At the PET-OMAD-S (machine-learned potential) level, Ga2InSb3 (No. 119) shows an E_f of -0.10 eV atom⁻¹.
According to r2SCAN+D4, As4F12O4 (No. 2) has an E_f of -1.99 eV atom⁻¹.
At the DFT (r2SCAN) level, ordered Si0.5Ge0.5 (No. 6) (remark: doubtful: it includes the strain energy of another functional's geometry) shows an E_f of 0.02 eV atom⁻¹.
According to DFT (PBEsol), InBNP (P3m1) has an E_f of -0.20 eV atom⁻¹.
At the DFT (r2SCAN) level, Na2O7SrTa2 (No. 139) shows an E_f of -2.95 eV atom⁻¹.
According to DFT (r2SCAN), AgCdLi2 (No. 225) has an E_f of -0.20 eV atom⁻¹.
At the r2SCAN+rVV10 level, Ba2Sr4N3H3 (Cm) shows an E_f of -0.77 eV atom⁻¹.
According to r2SCAN+U, B2F12Mn3 (No. 5) has an E_f of -3.00 eV atom⁻¹.
According to DFT (r2SCAN), thallium monotelluride (No. 140) has an E_f of -0.29 eV atom⁻¹. Experimentally, TlTe (I4/mcm) has a formation enthalpy of -45 kJ/mol (at 298 K, by electromotive force measurements).
According to hybrid DFT (HSE06), KMgP (No. 194) has an E_f of -0.59 eV atom⁻¹.
According to r2SCAN+rVV10, CuSeTl (No. 63) has an E_f of -0.20 eV atom⁻¹. Measurements on CuSeTl (P4/nmm) find a formation enthalpy of -81.37 kJ/mol (298 K, EMF).
According to DFT (PBEsol), AuPdSn (No. 139) has an E_f of -0.33 eV atom⁻¹.
At the DFT (r2SCAN) level, OsRe2U2 (No. 166) shows an E_f of -0.03 eV atom⁻¹.
At the DFT (PBE) level, KPSn (No. 186) shows an E_f of -0.36 eV atom⁻¹.
According to r2SCAN+U, CoNaO3Rb (No. 11) has an E_f of -1.35 eV atom⁻¹.
According to DFT (r2SCAN), KLiWO4 (P63) has an E_f of -2.39 eV atom⁻¹.
At the DFT (LDA) level, ordered Na0.75Li0.25S (No. 164) (remark: doubtful: it includes the strain energy of another functional's geometry) shows an E_f of -0.93 eV atom⁻¹.
At the DFT (r2SCAN) level, S2SnV (No. 194) shows an E_f of -0.83 eV atom⁻¹.
At the DFT (r2SCAN) level, InLuZn (No. 189) shows an E_f of -0.45 eV atom⁻¹.
At the r2SCAN+D4 level, F4O2P2 (No. 9) shows an E_f of -2.42 eV atom⁻¹.
At the r2SCAN0 level, KLiF2 (I-42d) shows an E_f of -3.05 eV atom⁻¹.
According to DFT (r2SCAN), Ba3O2Si (No. 6) has an E_f of -2.04 eV atom⁻¹.
According to rev-vdW-DF2, iodine monochloride (No. 63) has an E_f of -0.23 eV atom⁻¹. In experiments on ICl (α, P21/c), the formation enthalpy is -8.44 kcal/mol (298 K).
According to DFT (r2SCAN), Al2SnTe4 (No. 5) has an E_f of -0.42 eV atom⁻¹.